Simulation summary

Task: estimate the r²SCAN+rVV10 result for tetragonal SrGa2Te4 (space group I-4).
Answer: atomic volume 34.0 Å^3/atom
Experimentally, SrGa2Te4 (Cccm) has a volume of 32.54 Å³/atom (diffraction).

Task: estimate the DFT-r2SCAN result for LiLaTiNbO6 (space group F-43m).
Answer: density of states N(E) averaged over approximately EF ± 0.2 eV 0.206 states/eV per atom

Q: What does an independent-particle absorption spectrum (r²SCAN+rVV10, shifted to HSE06's gap) give for monoclinic niobium oxydichloride (space group C2)?
A: The refractive-index anisotropy at 589 nm is 0.728, the 589 nm refractive index is 2.46 and the theoretical absorption onset relative to the band gap is 0.20 eV.

Q: What does DFT-r2SCAN give for tetragonal Ni2H (space group P4/nmm)?
A: The ρ_calc is 8.52 g/cm3, the energy above the lowest-energy combination of other phases is 29 meV/atom, the cohesive energy is 3.86 eV/atom and the electronic DOS g(EF) is 0.77 per eV per atom.

Task: estimate the r²SCAN with spin-orbit coupling result for half-Heusler YPdBi (space group F-43m).
Answer: uniaxial spin fraction at the CB edge (r2SCAN) 50 %, r²SCAN spin-splitting energy ΔE at the CBM 33 meV, VB-edge spin splitting Δv from r2SCAN 0.000 meV, Rashba parameter at the conduction band minimum (r2SCAN) 0.57 eV Å and valley splitting at the valence band maximum (r2SCAN) 0.000 meV

Task: estimate the PET-MAD-S 1.6 (machine-learned potential) result for anti-CdCl2-type cesium monoxide (+2.4% biaxial strain in the (0001) plane, other dimensions held) (remark: doubtful: it relaxed to a cell whose proportions differ from the given one's by over 8%).
Answer: E_strained − E_unstrained 3.948 meV/atom and direction-averaged in-plane stress σip (positive for tension) 0.760 GPa

Task: estimate the RPBE result for the (11-20) surface of 6R-CaSi2 (space group R-3m) (3.9 Å film).
Answer: density of states N(E) averaged over approximately EF ± 0.2 eV 0.461 states/eV per atom

Q: What does DFT-PBEsol give for rhombohedral silver hydrogen fluoride (space group R-3m)?
A: The total (electronic + ionic) dielectric constant is 7.2.

Q: What does DFT-r2SCAN give for monoclinic Y2TaN3 (space group C2/m)?
A: The atomic volume is 12.8 Å^3/atom.

Q: What does r²SCAN+rVV10 give for Mo3Tc2 (space group R-3m)?
A: The formation energy is 0.05 eV/atom.

Q: What does r²SCAN+rVV10 give for trigonal GaZrS3 (space group P3m1)?
A: The ρ_calc is 3.79 g/cm3, the energy above the lowest-energy combination of other phases is 6 meV/atom and the cohesive energy is 5.03 eV/atom.

Q: What does r²SCAN+D3(BJ) give for the (010) surface of β-LiAsSe2 (13.5 Å film)?
A: The surface ionization energy is 5.36 eV.

Q: What does DFT-PBEsol give for trigonal TiMoN (space group P3m1)?
A: The C13 is 158.6 GPa, the C33 is 445.3 GPa, the C44 is 105.4 GPa, the directionally averaged bare plasma frequency is 4.900 eV, the Drude plasma frequency for light polarized in the basal plane is 4.787 eV and the ωp ∥ c is 5.119 eV.

Task: estimate the DFT-PBE result for MoRe2Te4 (space group P-1).
Answer: atomic volume 26.0 Å^3/atom

Task: estimate the DFT-PBEsol result for pyrite iron disulphide (space group Pa-3) (at 5 GPa).
Answer: theoretical band-gap energy 0.27 eV

Q: What does DFT-r2SCAN give for tetragonal Cs3ZnCl5 (space group I4/mcm)?
A: The atomic volume is 34.6 Å^3/atom.
Measurements on it find a volume of 34.39 Å³/atom (292 K, diffraction).